{"compound": "B3 Ca4 Lu1 O10", "space_group": "Cm", "system": "electrons in the conduction band", "method": "HSE06 + SOC", "Seebeck coefficient at 600 K (doping 1e+18 per cm³) [μV/K]": -514, "Seebeck coefficient at 600 K (doping 1e+19 per cm³) [μV/K]": -318, "Seebeck coefficient at 600 K (doping 1e+20 per cm³) [μV/K]": -141, "Seebeck coefficient at 600 K (doping 1e+21 per cm³) [μV/K]": -39}
{"compound": "Ag1 Au6 Mg5", "space_group": "Immm", "method": "DFT (r2SCAN)", "electrons per atom (filled shells, Ag 4d)": 9.9, "band centre from the Fermi level (filled shells, Ag 4d) [eV]": -4.73, "electrons per atom (filled shells, Au 5d)": 9.8, "band centre from the Fermi level (filled shells, Au 5d) [eV]": -4.96}
{"compound": "spinel CoRh₂O₄", "method": "r2SCAN+U", "Neel temperature [K]": 20, "mean field temperature [K]": 28, "Curie Weiss temperature [K]": -19, "magnon bandwidth [meV]": 5.1, "fastest magnon speed [km/s]": 1.6, "experiment": "Néel temperature = 27 K, Curie-Weiss temperature = -35.8 K (for Co, from the magnetic susceptibility, on a polycrystal), highest magnon energy = 3.8 meV (roughly, at 4 K, by inelastic neutron scattering, on a powder)"}
{"compound": "SnO/MoTeS bilayer", "method": "r2SCAN+rVV10", "binding energy [meV/Å²]": 14.5, "spacing [Å]": 3.55, "interface dipole [eV]": -0.277}
{"compound": "Fe2 O9 Sr3 Ti1", "space_group": "P4/mmm", "system": "ε_[110] = +1.6%, uniaxial", "method": "PBEsol+DMFT", "largest lasting moment of a d shell in the paramagnet [μB]": 3.747, "largest instantaneous moment of a d shell [μB]": 3.909}
{"compound": "Y3AlSi3", "space_group": "Cmcm", "method": "DFT (r2SCAN)", "unscreened plasma energy of free electrons [eV]": 3.00, "least unscreened plasma energy over polarisations [eV]": 2.65, "lowest plasmon [eV]": 15.18, "sunlight absorbed by an opaque piece [%]": 50, "daylight through a 10 nm film [%]": 27, "width of hyperbolic range [eV]": 0.00}
{"compound": "C2 N2 S2 Zn1", "space_group": "C2/m", "method": "rVV10", "formation energy [eV per atom]": -0.04}
{"compound": "Ca1 Cd2 F6", "space_group": "P4₂/mnm", "method": "r2SCAN shifted to the HSE06 gap", "refractive index at long wavelengths": 1.48, "electronic permittivity": 2.19, "refractive index at 589 nm": 1.49, "birefringence at long wavelengths": 0.026, "birefringence at 589 nm": 0.027, "Abbe number": 74}
{"compound": "Al1 Cu1 Ge1 S4", "space_group": "I4̄", "system": "electrons in the conduction band", "method": "r2SCAN + SOC", "Seebeck coefficient at 600 K (doping 1e+18 per cm³) [μV/K]": -609, "Seebeck coefficient at 600 K (doping 1e+19 per cm³) [μV/K]": -412, "Seebeck coefficient at 600 K (doping 1e+20 per cm³) [μV/K]": -233, "Seebeck coefficient at 600 K (doping 1e+21 per cm³) [μV/K]": -110}
{"compound": "C3 Nb2 Sc2", "space_group": "C2/m", "method": "DFT (r2SCAN)", "field gradient Vzz (Sc) [×10²¹ V/m²]": -2.29, "field gradient's asymmetry (Sc)": 0.50, "quadrupole coupling size (Sc) [MHz]": 12.2, "highest NQR line (Sc) [MHz]": 2.54, "field gradient Vzz (Nb) [×10²¹ V/m²]": 8.44, "field gradient's asymmetry (Nb)": 0.17}
{"compound": "Fe1 Rb3 S3", "space_group": "P2₁/c", "method": "r2SCAN+rVV10", "elastic constant (C46) [GPa]": -2.4}
{"compound": "Cr1 O4 Rh1 Sr1", "space_group": "Pnma", "method": "DFT (r2SCAN)", "largest atomic moment [μB]": 2.40, "magnetisation [T]": 0.00, "lead of parallel spins over the best other order [meV per magnetic atom]": -9}
{"compound": "Pb(OH)Br", "space_group": "Pnma", "system": "holes", "method": "r2SCAN + SOC", "Seebeck coefficient at 600 K (doping 1e+18 per cm³) [μV/K]": 723, "Seebeck coefficient at 600 K (doping 1e+19 per cm³) [μV/K]": 525, "Seebeck coefficient at 600 K (doping 1e+20 per cm³) [μV/K]": 328, "Seebeck coefficient at 600 K (doping 1e+21 per cm³) [μV/K]": 142}
{"compound": "Cr1 Ir1 O6 Sn1", "space_group": "P4₂nm", "method": "r2SCAN+U", "gap slope with pressure [meV/GPa]": -11.9, "computed gap slope with log volume [eV]": 2.69, "computed least direct gap slope with log volume [eV]": 2.76, "log moment slope with log volume": 0.65, "hydrostatic bulk modulus [GPa]": 226}
{"compound": "In4 S8 Sn1", "space_group": "R3m", "method": "DFT (r2SCAN)", "formation energy [eV per atom]": -0.68}
{"compound": "Ge4 Pd4 Zr3", "space_group": "Immm", "method": "DFT (r2SCAN)", "electrons per atom (filled shells, Ge 4p)": 3.0, "band centre from the Fermi level (filled shells, Ge 4p) [eV]": -3.68}
{"compound": "Ba1 Nd2 O5 Pd1", "space_group": "P4/mbm", "system": "temp. 600 K", "method": "DFT (r2SCAN)", "frequency below which heat is carried (50%) [cm-1]": 59, "frequency below which heat is carried (90%) [cm-1]": 351}
{"compound": "Ca1 Mg1 Sb2", "space_group": "I4/mmm", "method": "SG4", "elastic constant C44 [GPa]": 28.16, "Poisson's ratio (Hill average)": 0.207, "longitudinal speed of sound in a polycrystal [km/s]": 4.129, "transverse speed of sound in a polycrystal [km/s]": 2.510, "elastic Debye temperature [K]": 277.1}
{"compound": "Al1 Mo3 Ru4", "space_group": "Cmmm", "system": "lattice fixed to that of Ta₃Ru₄Al", "method": "hybrid DFT (HSE06)", "density of states within about 0.2 eV of the Fermi level [states/eV per atom]": 0.758}
{"compound": "CrFe2I6", "space_group": "C2/m", "method": "BEEF-vdW", "density of states within about 0.2 eV of the Fermi level [states/eV per atom]": 0.426, "spin polarisation near the Fermi level [%]": 39.39, "largest spin moment on one atom [μB]": 3.541}
{"compound": "C₆H₉N₅Pd", "space_group": "P1̄", "method": "r2SCAN+rVV10", "mean Bader charge (Pd) [e]": 0.74, "mean Bader charge (C) [e]": 0.70, "mean Bader charge (N) [e]": -1.36, "mean Bader charge (H) [e]": 0.21}
{"compound": "UO2F2", "space_group": "R-3m", "method": "r2SCAN and r2SCAN+rVV10", "static dielectric constant": 6.7}
{"compound": "La7 O24 Sc8 Th1 (1 0 0)", "space_group": "P1̄", "method": "DFT (r2SCAN)", "work function [eV]": 2.73}
{"compound": "Na2MgIn7", "space_group": "P-4m2", "method": "DFT (r2SCAN)", "magnetic moment [μB per atom]": 0.00}
{"compound": "Ba6 Bi1 I5", "space_group": "C2/m", "method": "r2SCAN+rVV10", "mean Bader basin volume (Ba) [Å³]": 31.7, "mean Bader basin volume (Bi) [Å³]": 60.6, "mean Bader basin volume (I) [Å³]": 51.7}
{"compound": "C7H9Br4NTi", "space_group": "Aea2", "method": "r2SCAN+rVV10", "electron effective mass [electron masses]": 28.00}
{"compound": "Ho1 Pt2 Si1", "space_group": "Pnma", "system": "neutral missing Ho atom, Ho-rich growth conditions", "method": "DFT (r2SCAN)", "formation energy [eV]": 4.12}
{"compound": "HfO2", "system": "B migration by the interstitial mechanism, monoclinic, charge +3", "method": "hybrid DFT (HSE06)", "remark": "this method missed its lab check", "migration barrier (along [0 0 1]) [eV]": 0.70}
{"compound": "Ba2 C3", "space_group": "Pnnm", "method": "DFT (PBEsol)", "hole mass (harmonic mean over directions) [m_e]": 1.001, "shear modulus (Hill average) [GPa]": 16.11, "Young's modulus (Hill average) [GPa]": 43.84, "Poisson's ratio (Hill average)": 0.360, "longitudinal speed of sound in a polycrystal [km/s]": 4.015}
{"compound": "Nb₃Te₀.₂₅Rh₀.₇₅", "space_group": "Pm3̄n", "system": "random-alloy phase", "method": "DFT (r2SCAN)", "mean nearest neighbour distances (Nb–Te) [Å]": 2.92, "mean nearest neighbour distances (Nb–Rh) [Å]": 2.89}
{"compound": "Co1 H8 Ni3", "space_group": "Pm3̄m", "method": "DFT (PBEsol)", "bulk modulus [GPa]": 190}
{"compound": "Co4 Ni1 S8 V1", "space_group": "R3m", "method": "DFT (r2SCAN)", "vibrational free energy (50 K) [meV/atom]": 51, "vibrational free energy (100 K) [meV/atom]": 50, "vibrational free energy (200 K) [meV/atom]": 41, "vibrational free energy (298 K) [meV/atom]": 23, "vibrational free energy (600 K) [meV/atom]": -73, "vibrational free energy (1000 K) [meV/atom]": -257}